First-principles data

With DFT-r2SCAN, we obtain for Ruddlesden-Popper Mo₂Sr₃O₇ a formation energy of -2.70 eV/atom.
Calculations on HfTi2Ni3PdAs4 [Pm] with DFT-r2SCAN yield a DOS at EF with SOC of 0.17 per eV per atom.
Calculations on C6H4Cl2N2Ni [Pnma] with r2SCAN+rVV10 yield a cell volume per atom of 12.7 Å3/atom. When it is measured, the volume is 13.18 Å³/atom (298 K, diffraction).
Calculations on orthorhombic ordered Mg₀.₅Zn₀.₅Te [Pmn2₁, No. 31] with r2SCAN+rVV10 yield an energy above hull (E_hull) of 21 meV per atom, an atomization energy per atom of 2.89 eV/atom, a mass per unit volume of 4.67 g/cm^3 and a formation energy with SOC of -0.751 eV/atom.
Calculations on orthorhombic Mg₁₀LaCa [Pmmm, No. 47] with DFT-r2SCAN yield a CIELAB lightness L* of 87, an a* (CIELAB colour) of 1, a b* coordinate in CIELAB colour space of -2 and a C* value in CIELAB color space of 2.
Calculations on NiMnCr2O6 [R3] (at 600 K) with r2SCAN+U yield a frequency at 50% cumulative lattice thermal conductivity of 93 cm⁻¹ and a frequency at 90% cumulative lattice thermal conductivity of 220 cm⁻¹.
Calculations on tetragonal CrRb₂I₄ [I4/mmm, No. 139] with r2SCAN+U+rVV10 yield a DOS at EF with SOC of 0.11 per eV per atom.
Calculations on monoclinic DyPmRb₂Se₄ [P2/m, No. 10] with r2SCAN+rVV10 yield an electron effective mass of 0.55 mₑ.
With DFT-r2SCAN, we obtain for orthorhombic GaIrNb₂ [Pmmm, No. 47] a modulus of rigidity of 89.0 GPa, a Young's modulus E of 234 GPa, a Poisson's ratio σ of 0.32, a mass per unit volume of 11.6 g/cm^3, a bulk modulus under hydrostatic loading of 212 GPa and a universal anisotropy index (5G_V/GR + KV/KR − 6) of 2.0.
With DFT-HSE06, we obtain for the Ba–Li complex (Ba(Hf)–Liᵢ) in monoclinic HfO₂ [P2₁/c, No. 14] (remark: the host may rearrange around Ba_Hf–Li_i(+1); the host may rearrange around Ba_Hf(+1); a lower state of Ba_Hf(+1) may be missing) a pairing energy for Fermi level at the host's own trapped hole's level (positive means attraction) of -0.26 eV.
With DFT-r2SCAN, we obtain for Ca as a dilute alloying solute in L21 SnPd₂Y (remark: it replaces Y) a solution energy E_sol at solute saturation of 0.24 eV and a relaxation volume ΔV_rel of 0.0 Å³ per solute atom.
Calculations on IrInSr₂O₆ double perovskite with DFT-r2SCAN yield an In quadrupolar coupling magnitude of 116 MHz and a maximum indium nuclear quadrupole resonance (NQR) frequency of 19.3 MHz.